formula	cell volume (lab-measured) [Å³]
EuZnSn (Pnma, Z = 4, single crystal, single-crystal X-ray diffraction)	304
Ni3P (schreibersite-type tetragonal, I-4, Z = 8, single crystal, 298 K, single-crystal X-ray diffraction)	351.4
MnPt5P (P4/mmm, 7 atoms per cell, single crystal, 300 K, single-crystal XRD)	105.3
BaSn5 (hexagonal, P6/mmm, 6 atoms per cell, single crystal, 300 K, single-crystal X-ray diffraction)	177.2
MnAgO4 (P21/c, Z = 4, diffraction)	334.9
ThFe5 (CaZn5 type, P6/mmm, 6 atoms per cell, X-ray diffraction)	91.62
NdMg2Cu9 (hexagonal, ordered CeNi3-derived, P63/mmc, 24 atoms per cell, 300 K, powder x-ray diffraction)	356.5
Cs2ZnBr4 (Pnma, Z = 4, diffraction)	1071
BaV10O15 (Cmce, Z = 4, diffraction)	1089
Sr2V3Se5O18 (Pnma, 112 atoms per cell, 293 K, diffraction)	1632
Y2Pd2Pb (P4/mbm, Z = 2, diffraction)	219.5
Gd3SbO3 (C2/m, Z = 4, 293 K, diffraction)	540.4
NaZn(HO)3 (P42bc, 64 atoms per cell, X-ray structure analysis)	625.3
B (alpha-rhombohedral, R-3m, hexagonal axes, 36 atoms per cell)	261.9
LaMnAsO (ZrCuSiAs type tetragonal, P4/nmm, 8 atoms per cell, 300 K, powder x-ray diffraction)	153.6
CaI2 (P-3m1, Z = 1)	121.7